formula; symmetry; system; functional; calculated band gap [eV]; lab value
rhombohedral nickel iron protactinium oxide Ni2FePaO6; R3, rhombohedral; -; DFT-HSE06; 3.40; -
Ba3Mg2Cu2As4; P-3m1; -; DFT-HSE06; 0.87; -
orthorhombic BeB4C2N2; Pnma, orthorhombic; -; DFT-HSE06; 1.24; -
CoSc2O4; Fd-3m; -; DFT-HSE06; 4.77; -
orthorhombic lanthanum platinum selenide La4PtSe3; Cmmm, orthorhombic; -; r²SCAN+rVV10; 0.00; -
orthorhombic RbKAu2SeS; Amm2, orthorhombic; (001)-plane biaxial strain: -1%; r²SCAN+SOC; 2.11; -
monoclinic FeSe3O9; Cc, monoclinic; -; DFT-HSE06; 2.11; -
tetragonal copper cobalt bromide Cu2CoBr4; I-42m, tetragonal; -; r²SCAN+rVV10; 0.95; -
α-Sr2VO4; I4/mmm; -; r²SCANh; 1.63; Sr2VO4 (I4/mmm): band gap 0.2 eV (film, optical conductivity)
triclinic CaGe2O5; -; -; DFT-HSE06; 4.58; -
CrNbTe4; P2/m; -; DFT-HSE06; 0.00; -
trigonal hafnium titanium tin carbide HfTiSnC; P-3m1, trigonal; -; DFT-r2SCAN; 0.00; -